| crystal | space group | case | functional | remark | result | experiment |
|---|---|---|---|---|---|---|
| Nb3Te4 | P6_3/m | - | r2SCAN+rVV10 | - | V/N 26.0 Å^3/atom | volume 25.69 Å³/atom (diffraction) |
| VIrTe4 | Cm | - | r2SCAN+rVV10 | - | 5d-projected local density of states at the Fermi level per eV per iridium atom 0.25; 3d-projected local density of states at the Fermi level per eV per vanadium atom 1.16; 5s-projected local density of states at the Fermi level per eV per tellurium atom 0.009; 5p-projected local density of states at the Fermi level per eV per tellurium atom 0.34 | - |
| interface of SrHfO3 with PbSnxTi1−xO3 (x = 0.5) grown on Sr0.5Pb0.5Zr0.75Hf0.25O3(001) | - | - | a dielectric-dependent hybrid+SOC | this method failed a lab check: barrier for electrons | conduction-band offset (PbSn0.5Ti0.5O3 minus SrHfO3) -2.317 eV | - |
| AcAgHg2F8 | I-4m2 | - | r2SCAN shifted to the HSE06 gap | - | calculated absorption onset energy minus bandgap 1.10 eV; direct absorption edge (α = 10 μm⁻¹) 5.65 eV; direct absorption coefficient at 589 nm 0.00 per μm; limiting efficiency of a 0.5-micrometre-thick solar cell based on the direct absorption spectrum 2.4 % | - |
| delafossite InCuO2 | R-3m | +1.2% shear deformation between [11-20] and [1-100] | HISS | - | lowest zone-centre optic mode frequency (negative when imaginary) 128.5 cm^-1 | - |
| Ce2H2BrCl3 | P3m1 | - | r2SCAN+rVV10 | - | magnetic moment 0.25 μ_B/atom | - |
| CuAu2BiIn | P3m1 | - | DFT (LDA) | - | enthalpy of formation 0.06 eV/atom | - |
| BaNiO3 | P63mc | - | DFT-r2SCAN | doubtful | lowest zone-centre optic mode frequency (negative when imaginary) 31.97 cm^-1; mean high-frequency relative permittivity 5.557; n_∞ (orientational average) 2.357 | - |
| In2CuAgTe2Se2 | C2 | - | r2SCAN+rVV10 | - | G-modulus 17 GPa; Young's modulus (Y) 46 GPa | - |
| InAu6Mg3 | P2_1/m | - | DFT-r2SCAN | - | 5d-projected local density of states at the Fermi level per eV per gold atom 0.056; 5s-projected local density of states at the Fermi level per eV per indium atom 0.13; 5p-projected local density of states at the Fermi level per eV per indium atom 0.35 | - |
| TcSO6F | P2_1/c | - | r2SCAN+rVV10 | - | stiffness coefficient c44 22.0 GPa; stiffness coefficient c55 11.8 GPa; stiffness coefficient c66 14.1 GPa; stiffness coefficient c15 -1.5 GPa; stiffness coefficient c25 0.1 GPa; stiffness coefficient c35 -3.1 GPa | - |
| PdNi7 | P4/mmm | - | DFT-r2SCAN | - | compression modulus 212 GPa | - |
| K2NiF4-type CoLaSrO4 | I4mm | - | r2SCAN+U | - | K/G 1.74; longitudinal acoustic velocity 6.62 km/s; v_t 3.77 km/s; average sound velocity 4.19 km/s; Debye temperature (Θ_D) 535 K; minimum lattice thermal conductivity 1.4 W/(m K) | - |
| Ti3Nb3SbTe13 | R3m | - | r2SCAN+rVV10 | - | magnetic moment 0.00 μ_B/atom | - |
| Li4CaB2O6 | Pnnm | B vacancy (V_B), under the most favorable growth conditions for the defect | r2SCAN with HSE06 band edges | - | E_form (E_F at midgap) 2.70 eV | - |
| monoclinic YLiO2 | - | for T = 600 K | DFT-r2SCAN | - | phonon thermal conductivity (κ_ph) 3.6 W/(m K); phonon thermal conductivity of the isotopically pure crystal 3.6 W/(m K); phonon thermal conductivity for a grain size of 100 nm 3.0 W/(m K); phononic thermal diffusivity 1.2 mm²/s; isochoric volumetric heat capacity 2.99 MJ/(m³ K); heat-capacity-weighted anharmonic linewidth (% of frequency) 5.0 | - |